rhombohedral SnIn2ZnO6 in R3, rhombohedral | HSE06 | lattice thermal conductivity along the a axis at 300 K from the Boltzmann transport equation with HSE06 6.50 W/(m·K) | κ_lat along the b axis at 300 K from the phonon Boltzmann equation in HSE06 6.50 W/(m·K) | κ_L along c at 300 K (HSE06, phonon BTE) 5.94 W/(m·K) | phonon MFP at 50% of cumulative κ_L at 300 K from the HSE06 Boltzmann transport equation 52.9 nm | average lattice thermal conductivity without isotope scattering at 300 K from the Boltzmann transport equation using HSE06 6.35 W/(m·K) | HSE06-BTE ratio of four-phonon to total scattering for heat-conducting modes at T = 300 K 9.9 %
tetragonal Ru5Zr4Ca in P4/mmm, tetragonal | r2SCAN | N_3d(E_F) of Ca in states/(eV·Ca atom) 0.27 | N_4d(E_F) of Zr in states/(eV·Zr atom) 0.19 | N_4d(E_F) of Ru in states/(eV·Ru atom) 0.27
trigonal Ca2BaO3 in P-3m1, trigonal, copper incorporated on the calcium sublattice (Cu_Ca) | r²SCAN, against HSE06's band edges | defect donor level below the conduction band edge 2.64 eV | energy of the defect's acceptor level (E_VBM = 0) 2.06 eV | ionisation energy of the defect's deepest level with respect to the closer band edge 1.80 eV
InN (11-20) [P63mc] on SrZrO3 (100) [Pm-3m] | r²SCAN+rVV10 | work of separation 2.53 J/m² | d_min (film–substrate) 2.15 Å | interface dipole (ID) 1.21 eV
orthorhombic Ga2FeN3 in Pmn21, orthorhombic | HSE06 | calculated minimum vertical gap between the valence and conduction bands 2.84 eV
In0.25Al0.5Ga0.25As0.625Sb0.375/AlAs1−xSbx (x = 0.625) heterostructure on a (001) In0.875Al0.125P substrate | HSE06 + spin-orbit coupling | band offset CBM(AlAs0.375Sb0.625) − CBM(In0.25Al0.5Ga0.25As0.625Sb0.375) 0.023 eV | band offset VBM(In0.25Al0.5Ga0.25As0.625Sb0.375) − VBM(AlAs0.375Sb0.625) 0.062 eV | calculated energy gap of In0.25Al0.5Ga0.25As0.625Sb0.375 1.240 eV | calculated energy gap of AlAs0.375Sb0.625 1.325 eV
monoclinic InPd2Ca8 in C2/m, monoclinic | r2SCAN | size of the In NMR quadrupolar coupling C_Q 23.5 MHz | highest zero-field quadrupole resonance frequency of the In nuclei 3.60 MHz
monoclinic HfO2, carbon–copper defect pair (C_O–Cu_i) | HSE06 (remark: C_O–Cu_i(+5) may not be converged; a level of C_O–Cu_i may be missing) | binding energy of the complex for C_O^4+ + Cu_i^+ ⇌ (C_O–Cu_i)^5+ (isolated defects minus complex) -0.03 eV
PtTiNb2S8 in P3m1, +2.4% biaxial strain in the (0001) plane | r²SCAN+D3(BJ) | lattice parameter a 3.507 Å | length of lattice vector c 22.40 Å | mass density 4.769 g cm⁻³ | avg. NN distance r_NN 2.455 Å | distance from niobium to the closest atom in its first coordination shell 2.499 Å | d_max from Nb to its first coordination shell 2.501 Å
trigonal Sn2Ti4BN in P-3m1, trigonal | r2SCAN | N-site V_zz -0.53 ×10²¹ V/m² | η of the EFG at N 0.00 | size of the N NMR quadrupolar coupling C_Q 0.261 MHz | highest zero-field quadrupole resonance frequency of the N nuclei 0.196 MHz
pilsenite (Bi4Te3) | r²SCAN+rVV10 | single-crystal elastic constant C11 78.1 GPa | single-crystal elastic constant C12 20.4 GPa | single-crystal elastic constant C13 25.8 GPa | single-crystal elastic constant C33 41.3 GPa | single-crystal elastic constant C44 30.2 GPa | single-crystal elastic constant C14 16.6 GPa
trigonal VHgAsO6 in P312, trigonal | r2SCAN | O-site V_zz -6.93 ×10²¹ V/m² | η of the EFG at O 0.93 | size of the O NMR quadrupolar coupling C_Q 4.29 MHz | highest zero-field quadrupole resonance frequency of the O nuclei 1.15 MHz
cubic Rh4ScSr in F-43m, cubic | r2SCAN | single-crystal elastic constant C11 199 GPa | single-crystal elastic constant C12 125 GPa | single-crystal elastic constant C44 54.9 GPa
hexagonal Mg3ScB8 in P6/mmm, hexagonal | r2SCAN | mass density 2.93 g cm⁻³ | energy relative to competing phases -14 meV atom⁻¹ | cohesive energy 5.27 eV/atom | D(E_F) 0.15 per eV per atom
rhombohedral Mo6FeNa9O24 in R-3, rhombohedral | HSE06 | largest absolute integrated magnetization in any Fe atomic sphere 4.07 μB
orthorhombic V2O5 in Pmmn, orthorhombic | HSE06 | calculated E_g 3.7 eV; vs experimental value: optical gap 2.31 eV (powder, diffuse reflectance)
Ca2YSe3 in Immm | r²SCAN+rVV10 | wavelength of the reflectance dip 660 nm | reflectivity at the dip wavelength 3 %
rhombohedral Zr5C4N in R-3m, rhombohedral | r²SCAN, harmonic | r²SCAN maximum phonon frequency ω_max 673 1/cm | min. cell-doubling phonon freq. (r2SCAN, imaginary as negative) 59 1/cm | r2SCAN upper-to-lower edge frequency ratio of the lowest phonon band gap (1 if no gap) 1.079
tetragonal InPt2U2 in P4/mbm, tetragonal | r2SCAN | density of states at the Fermi level 1.02 per eV per atom
tetragonal Co3MgYCaNaSi3 in P4/nmm, tetragonal | r²SCAN+rVV10 | weighted surface energy γ̄ (Wulff shape) 0.63 J/m² | area fraction of the dominant facet family in the Wulff shape 73 % | Wulff shape flatness 5.26 | crystal elongation from the Wulff construction 1 | equilibrium morphology sphericity 0.60 | nanoparticle formation energy (size 5 nm) -0.370 eV/atom
Mg3Pd2In in P4/mmm | r2SCAN | spectral reflectance R(λ) at 450 nm 69 % | spectral reflectance R(λ) at 550 nm 76 % | spectral reflectance R(λ) at 633 nm 80 % | spectral reflectance R(λ) at 650 nm 80 %
BaScPt in P4/nmm | r²SCAN+rVV10 | E_hull 56 meV atom⁻¹ | cohesive energy 5.00 eV/atom | mass density 6.81 g cm⁻³ | ΔH_f (incl. SOC) -0.803 eV/atom
rhombohedral GaAl2P3 in R3, rhombohedral | DD-RSH-CAM | calculated E_g 2.5 eV
tetragonal NbFr2OF5 in I4mm, tetragonal, -1.5% strain applied along the [100] axis | DD-r²SCANH | calculated smallest valence-to-conduction band gap at the same k-point 9.208 eV